Simulation summary

HSE predicts that LiNbO3-type ScFeO3 has a theoretical bandgap energy of 4.0 eV. HSE gives SnCuIrHf (F-43m) a theoretical bandgap energy of 0.6 eV. HSE predicts that C12H12CrO6 (R3c) has a theoretical bandgap energy of 4.6 eV. r²SCAN gives Al2Cr3B2 (Cmmm) (remark: not the ground state) a theoretical bandgap energy of 0.0 eV. HSE gives Li3MgRh2O6 (C2/m) a theoretical bandgap energy of 0.8 eV. HSE06 with spin-orbit coupling gives WZrCu6S8 (F-43m) a theoretical bandgap energy of 2.1 eV. rev-vdW-DF2 predicts that Ga3AsTeSe2 (Cm) has a theoretical bandgap energy of 0.5 eV. HSE predicts that Ga2TlF9 (P321) has a theoretical bandgap energy of 5.3 eV. HSE gives C4H4Li2O6 (C2) a theoretical bandgap energy of 6.3 eV. HSE gives GaNaK2As2 (Ibam) a theoretical bandgap energy of 1.7 eV. WC predicts that cotunnite HfO2 (Pnma) (+2% uniaxial strain along [010], other dimensions held) has a theoretical bandgap energy of 3.5 eV. When unstrained HfO2 (amorphous) is measured, the band gap is 5.7 eV (electron energy loss spectroscopy). r²SCAN-L gives ZrTaPt8 (Cmmm) a theoretical bandgap energy of 0.0 eV. r²SCAN predicts that RuMo2Nb3 (Cmmm) has a theoretical bandgap energy of 0.0 eV. r²SCAN gives SrNi5 (Cmcm) a theoretical bandgap energy of 0.0 eV. HSE predicts that Au2SbAsS4 (P1) (ε_biax = -3% in the (010) plane) has a theoretical bandgap energy of 1.7 eV. HSE predicts that ZrCrAgS4 (P2) has a theoretical bandgap energy of 1.7 eV. r²SCAN predicts that PuMgLi2Se4 (P2/m) has a theoretical bandgap energy of 0.7 eV. HSE gives a random alloy of SrZr0.5Hf0.5O3 (Pnma) a theoretical bandgap energy of 5.6 eV. B3PW91 predicts that ordered MgTe0.2Se0.8 (Immm) (ε_biax = +2% in the (100) plane) has a theoretical bandgap energy of 1.9 eV. r²SCAN+rVV10 gives Zn2SrSb2 (P-3m1) a theoretical bandgap energy of 0.0 eV. In the lab, it shows a band gap of 0.27 eV (polycrystal, thermal gap from the Seebeck maximum). r²SCAN gives TlCu3S6 (Cmmm) a theoretical bandgap energy of 0.0 eV. LDA predicts that ReSTe (P-1) has a theoretical bandgap energy of 0.7 eV. HSE gives NbRbFr2F6 (Fm-3m) a theoretical bandgap energy of 2.2 eV. G0W0 with spin-orbit coupling predicts that GeTa2O6 (Cc) has a theoretical bandgap energy of 4.0 eV. rMS-RPBEl predicts that InTa3 (P4/mmm) (uniaxial strain ε = +2.4% along [001]) has a theoretical bandgap energy of 0.0 eV. HSE gives magnesium gallium oxide (Cm) a theoretical bandgap energy of 4.5 eV. SOGGA11 gives NiCo3Fe4 (I4/mmm) (in the Fe4Ir3Ni lattice) a theoretical bandgap energy of 0.0 eV. LDA predicts that Zn3CdMgTe5 (R3m) has a theoretical bandgap energy of 0.9 eV. GW (G0W0 from r²SCAN) predicts that Sn4Sr3S5 (R-3m) (start: r²SCAN) has a theoretical bandgap energy of 0.8 eV. HSE predicts that Sr3Ca2As3 (P63/mcm) has a theoretical bandgap energy of 0.0 eV. HSE predicts that CdPb4Te5 (I4/mmm) (ε_biax = -2% in the (001) plane) has a theoretical bandgap energy of 0.6 eV. HSE06+D3 predicts that iodotrifluoromethane (Cmce) has a theoretical bandgap energy of 4.9 eV.